Simulation summary

crystal	symmetry	case	functional	remark	result	experiment
Pb1 Sb1 Sc2	No. 166	-	OFR2	-	average volume per atom 25 Å3/atom	-
Ca1 Mg2 Zn6	No. 191	-	r2SCAN meta-GGA	-	plasma energy ħω_p 6.13 eV; root-mean-square Fermi velocity 8.80 ×10⁵ m/s; λ × ρ0 12.4 ×10⁻¹⁶ Ω m²; plasma frequency along the direction where it is lowest 5.71 eV; Drude plasma energy (maximum over directions) 6.91 eV; ρλ along the most favorable axis 10.5 ×10⁻¹⁶ Ω m²	-
Au1 P1 Sr2	No. 166	-	mTASK	-	calculated lowest direct bandgap 1.513 eV	-
Ca1 Sn1 Zn1	No. 62	(001) surface, 7.9 Å thin film	r2SCAN meta-GGA	-	density of states N(E) averaged over approximately EF ± 0.2 eV 0.186 states/eV per atom	-
Al1 Fe1 Rh2	No. 123	-	r2SCAN meta-GGA	-	principal EFG component Vzz at the Rh site -2.16 ×10²¹ V/m²; quadrupole asymmetry parameter for rhodium 0.47; principal EFG component Vzz at the Fe site 2.42 ×10²¹ V/m²; quadrupole asymmetry parameter for iron 0.00; principal EFG component Vzz at the Al site 0.38 ×10²¹ V/m²; quadrupole asymmetry parameter for aluminum 0.00	-
Au1 Sc1 Si1	No. 62	-	HSE06 hybrid DFT	-	calculated Eg (with SOC) 0.00 eV	-
Ag1 La5 O7 S5 Ti2	No. 62	-	r2SCAN meta-GGA	-	mean Bader effective charge QB of Ag 0.33 e; mean Bader effective charge QB of La 2.06 e; mean Bader effective charge QB of Ti 2.23 e; mean Bader effective charge QB of O -1.29 e; mean Bader effective charge QB of S -1.21 e	-
Rb₂O(100) (Fm3̄m)/RbH(100) (Fm3̄m)	-	-	r2SCAN+rVV10 with HSE06 band edges	-	hole barrier from the film into the substrate 1.12 eV; electron barrier from the substrate into the film -0.0310 eV	-
Al2 Cu2 S3 Te1	No. 5	-	r2SCAN meta-GGA	-	ε∞ (r2SCAN) 6.75	-
Hf₂Si(101) (I4/mcm)/Ir₂P(110) (Fm3̄m)	-	-	r2SCAN+rVV10	-	work per unit area to separate the interface into two free surfaces 4.46 J m-2; shortest interfacial contact distance 2.32 Å; work function of the film minus that of the substrate -1.50 eV	-
Mn1 O12 Sb4	No. 1	-	r2SCAN+U	-	total magnetic moment per atom 0.0 Bohr magnetons per atom	-
Ba2 Cu1 O6 Te1	No. 139	-	r2SCAN meta-GGA	-	calculated direct gap Eg^dir 1.20 eV; calculated Eg (with SOC) 1.01 eV	-
Cl7 Cr1 Cs3	No. 14	-	r2SCAN+U+rVV10	-	total magnetic moment per atom 0.2 Bohr magnetons per atom	-
MgRhB	P6222	-	r2SCAN meta-GGA	-	relative increase in electrical resistivity with temperature at 300 K 0.39 % per K; electrical resistivity at 77 K 17 uOhm cm; ρ_wire (8 nm, 300 K, best of three axes) 150 uOhm cm; current-weighted MFP at 300 K 4.0 nm; Drude scattering time τ at 300 K 9.2 fs; Wiedemann–Franz electronic thermal conductivity at 300 K 5.8 W m-1 K-1	-
S2 Zr1	No. 166	-	r2SCAN+rVV10	-	calculated energy band gap 1.1 eV	S2 Zr1 (phase not stated): band gap = 1.68 eV (single crystal, 298 K, indirect, E perpendicular to c, optical transmission)
In1 Sn1 Te1	No. 166	-	r2SCAN+rVV10	-	total magnetic moment per atom 0.0 Bohr magnetons per atom	-
Cd1 N3 O6 Tl1	No. 146	C substituting for O (C_O), 9b site (0.0, 0.77, 0.29), in equilibrium with the compound's decomposition products	r2SCAN with HSE06 band edges	further charges may be stable	energy of defect formation with the Fermi level at the gap centre 6.68 eV	-
Cu1 Pd3 Se6	No. 146	-	r2SCAN meta-GGA	-	bulk modulus B 96 GPa	-
Ag2 Al1 In1 Te4	No. 7	-	HSE06 hybrid DFT	-	calculated energy band gap 1.5 eV	-
LaIrPtGa2	P4/nmm	-	r2SCAN meta-GGA	-	CIELAB lightness L* 78; a* 2; b* (CIELAB color) 3; C* value in CIELAB color space 3	-
Cs2SrVI6	Fm-3m	-	r2SCAN+U+rVV10	-	electron band mass 1.30 m0	-
H1 In1 O2	No. 198	Pb substituting for In (Pb_In), 1 in every 8 substituted	HSE06 hybrid DFT	doubtful: the moment doesn't fit the electron count, so bands are partly filled on this k-mesh	calculated largest energy gap near the Fermi level 1.415 eV; calculated HOMO-LUMO gap 0.000 eV; net μ_spin per cell 0.750 μ_B; largest single-site spin moment (m_max) 0.229 μ_B	undoped H1 In1 O2 (phase not stated): band gap = 3.7 eV
F6 Hf1 Ni1	No. 148	-	r2SCAN+U	-	nearest-neighbour Hf–F distance 2.00 Å; nearest-neighbour Ni–F distance 2.00 Å	-
Bi4 Sc5 Se1	No. 139	-	PBEsol + SOC	-	ωp 2.5 eV; ⟨v_F²⟩^(1/2) 0.42 ×10⁶ m/s; density of states at the Fermi level for both spins 0.34 per eV per atom; electron–phonon coupling constant λ 0.38; electron-phonon coupling parameter for transport 0.48; phonon energy at which the cumulative transport electron-phonon coupling reaches half its total 9.2 meV	-
ZrMo₂(100) (Fd3̄m) on top of YTaO₄(001) (P2/c)	-	-	r2SCAN+rVV10 with HSE06 band edges	this method failed a lab check: a barrier's change between two metals on one substrate	φBn 1.30 eV; φBp 4.33 eV	-
SrCoRuP2	I-4m2	-	r2SCAN meta-GGA	-	DOS at EF 0.33 per eV per atom	-
Ge1 Pt1 Rh2	No. 63	-	r2SCAN meta-GGA	-	Bader volume averaged over Rh sites 14.7 Å3; Bader volume averaged over Pt sites 17.0 Å3; Bader volume averaged over Ge sites 11.1 Å3	-
PrBiCu2O2Se2	P4mm	-	r2SCAN meta-GGA	-	principal EFG component Vzz at the Bi site -14.4 ×10²¹ V/m²; quadrupole asymmetry parameter for bismuth 0.00; Bi quadrupolar coupling constant CQ (absolute value) 147 MHz; highest Bi NQR frequency 24.4 MHz; principal EFG component Vzz at the Cu site 1.22 ×10²¹ V/m²; quadrupole asymmetry parameter for copper 0.92	-
Ni1 Pd2 Te2	No. 72	-	r2SCAN meta-GGA	-	phonon cut-off frequency ν_max 261 cm^-1; mean phonon frequency 123 cm^-1; equivalent Debye temperature for the first phonon frequency moment 236 K; largest frequency gap in the phonon band structure 0 cm^-1; zero-point energy 22.9 meV atom⁻¹; specific heat at constant volume at 298 K 0.229 J g⁻¹ K⁻¹	-
Hf2 Mn1 Pt9	No. 123	-	r2SCAN + SOC	-	MAE per unit volume -0.83 MJ/m³; magnetocrystalline anisotropy energy -0.98 meV per magnetic atom	-
In2Ga3Al2P7	R3m	-	PET-OMat-S (machine-learned potential)	-	average volume per atom 22 Å3/atom	-
YCd3	Fm-3m	-	PET-OMAD-S (machine-learned potential)	-	average volume per atom 22 Å3/atom	volume = 25.45 Å³/atom (diffraction)